Simulation summary

We ran LDA on CuCNTe (No. 186) and found that its B_0 is 47 GPa.
When Ni2AuGa (No. 123) (+1.2% biaxial strain in the (001) plane) is calculated with HSE12s, the lowest optical phonon frequency at Γ (imaginary shown as negative) is 95.93 1/cm.
When Na4Sc3CrO8 (No. 166) is calculated with r2SCAN with spin–orbit coupling, the MAE per unit volume is 0.058 MJ/m³ and the magnetocrystalline energy is 0.065 meV per magnetic atom.
When Rb2PdSe2 (No. 71) (on the lattice of Cs2PdSe2) is calculated with r2SCAN, the static dielectric constant ε_0 is 11.2.
We ran r2SCAN on Li3DySb2 (No. 164) and found that its CIE L* is 71, its CIELAB red-green coordinate a* is 2, its colour coordinate b* is 3 and its C*_ab is 4.
We ran r2SCAN on Ba7RhAu4 (Cm) (remark: metallic, and in good metals electrons carry most of the heat) and found that its bulk modulus divided by modulus of rigidity is 2.48, its speed of sound (longitudinal) is 2.36 km/s, its sound velocity v_T (shear mode) is 1.21 km/s, its mean sound velocity v_m is 1.35 km/s, its θ_D is 119 K and its theoretical minimum κ_L is 0.23 W/(m·K).
When ZrNi2Cd3 (No. 191) (on the lattice of ZrNi2Zn3) is calculated with LDA, the mean density of states in a window of roughly ±0.2 eV centred on E_F is 0.670 states/eV per atom and the maximum local spin moment is 0.000 μ_B.
We ran r2SCAN on Y4RhAu3 (No. 123) and found that its plasma frequency is 5.21 eV, its rms electron group velocity at E_F is 6.42 ×10⁵ m/s, its ρ·λ is 12.4 ×10⁻¹⁶ Ω m², its smallest principal plasma frequency is 5.00 eV, its largest intraband plasma frequency is 5.31 eV and its resistivity × MFP along the best axis is 11.6 ×10⁻¹⁶ Ω m².
We ran r2SCAN+U on Ce4O3Cl4 (No. 25) and found that its effective mass of electrons along the crystallographic a axis is 1.9 mₑ, its electron effective mass along [010] is 2.1 mₑ and its c-axis electron effective mass is 17 mₑ.
When RhGe2 (C2/m) is calculated with r2SCAN, the volume is 16.2 Å³ per atom.
When MgZrRuAg (P4mm) is calculated with PBEsol, the elastic Debye temperature θ_D is 309.1 K.
We ran HSE06 on AgScF5 (No. 71) and found that its computed VBM–CBM gap is 2.87 eV.
When WNbMo3 (No. 160) is calculated with r2SCAN, the crystal density is 11.66 g cm⁻³, the mean NN distance is 2.735 Å, the a is 4.497 Å, the c is 13.77 Å and the average W-site bond length (14 nearest neighbors) is 2.936 Å.
When Ga2AlN2As (No. 156) is calculated with PBEsol, the lowest optical phonon frequency at Γ (imaginary shown as negative) is 58.55 1/cm, the basal-plane ρ_e-ph at 300 K is 58.38 μΩ cm, the phonon-limited resistivity along the c axis at 300 K is 72.20 μΩ cm, the electron-phonon interaction constant lambda is 0.669 and the electronic mean free path at T = 300 K is 4.615 nm.
We ran r2SCAN on the (01-1) surface of Cu2WO4 (P-1) (ending in half a plane of Cu over O, from the bulk band edges) and found that its surface electron affinity (EA) is 4.27 eV.
We ran r2SCAN on an electron trapped by its own lattice distortion in TiFeIrAl (No. 216) (remark: no self-trapped carrier was found) and found that its trapping energy is 0.00 eV.
When Ni3AuC (No. 221) is calculated with r2SCAN, the density of states at the Fermi energy is 0.50 per eV per atom.
We ran r2SCAN on a (011)-oriented weberite-type Gd3NbO7 surface (No. 63) (outermost layer O, subsurface 2 O, from the bulk band edges) and found that its surface electron affinity (EA) is 3.03 eV.
We ran r2SCAN on the (011) surface of Sc4ZrN5 (Immm) (ending in half a plane of N over Sc, N, Sc, N and Zr) and found that its average surface stress (f_xx + f_yy)/2 (positive in tension) is 1.0 N/m.
We ran PBEsol on La2NiO4 (No. 139) and found that its mean density of states in a window of roughly ±0.2 eV centred on E_F is 0.267 states/eV per atom, its spin polarisation near the Fermi level is -59.33 % and its maximum local spin moment is 0.386 μ_B. In the lab, La2NiO4 (P42/ncm) shows an ordered moment of 1.7 μB (for Ni, roughly).
When TmCu2Si2 (No. 139) is calculated with r2SCAN, the ε′(633 nm) is 0.38 and the Im(ε) at 633 nm is 20.
We ran r2SCAN on SiGe(110) contacted by Gd3Si5 and found that its interfacial energy is 0.72 J m-2.
We ran r2SCAN on Sr3SbBO3 (No. 194) and found that its energy above the hull (EAH) is 0.0 meV per atom, its cohesive energy E_c is 5.42 eV/atom, its crystal density is 4.35 g cm⁻³ and its formation energy with SOC is -2.586 eV/atom.
When melt-quenched amorphous Ag18Ge27Te30Se25 (at.%) is calculated with r2SCAN+rVV10 (remark: a learned potential made the glass), the harmonic vibrational heat capacity per unit mass at 100 K is 0.199 kJ/(kg K), the harmonic vibrational heat capacity per unit mass at 150 K is 0.226 kJ/(kg K), the harmonic vibrational heat capacity per unit mass at 200 K is 0.238 kJ/(kg K), the harmonic vibrational heat capacity per unit mass at 250 K is 0.245 kJ/(kg K), the harmonic vibrational heat capacity per unit mass at 300 K is 0.248 kJ/(kg K) and the harmonic vibrational heat capacity per unit mass at 400 K is 0.252 kJ/(kg K).